ilmenite LN, biaxially strained by +1% in the (0001) plane / r²SCAN+D3(BJ)-ATM / static relative permittivity 22.3 [experiment: unstrained LiNbO3 (R3c): static permittivity = 28 (single crystal, along polar axis)]
beryllium silver tin telluride BeAg2SnTe4 [I-4] / PET-OMat-S (machine-learned potential) / isotropic shear modulus μ (Hill approximation) 16.60 GPa / Young's modulus E in the Hill approximation 43.91 GPa / C11 56.79 GPa / C12 34.52 GPa / C13 34.01 GPa / C33 52.17 GPa
Mg2TiO4 [Pbam] / r²SCAN + spin-orbit coupling / spin-orbit-induced spin splitting in the valence band 0.00 meV / valence-band spin-splitting coefficient α 0.00 eV Å / conduction-band spin splitting 0.00 meV / spin-splitting coefficient α for conduction electrons 0.00 eV Å
lanthanum yttrium tantalum oxide LaYTa2O8 [P2], shear strain of +2.4% between the [010] and [001] directions / DFT (r2SCAN) / calculated minimum direct band gap 4.688 eV
SiO2 (101) [I-42d] on YPO4 (110) / r²SCAN+rVV10 / d_min (film–substrate) 1.69 Å
thallium gallium iodide TlGaI4 [P21/c] / r²SCAN+rVV10 / isochoric specific heat capacity (298 K) 0.187 J/g·K
copper gallium iodide CuGaI4 [I-4], pressurized to 1 GPa / PBEsol+D3(BJ) / volume per atom 30.8 Å³/atom [experiment: CuGaI4 (I-4) at ambient pressure: volume = 35.91 Å³/atom (diffraction)]
TaFeIrAl [I-4m2], Sn substituting for Al, 1 in 8 / PBEsol+DMFT / largest persistent d-electron local moment in the paramagnet 1.412 μB / maximum equal-time d-shell moment 2.013 μB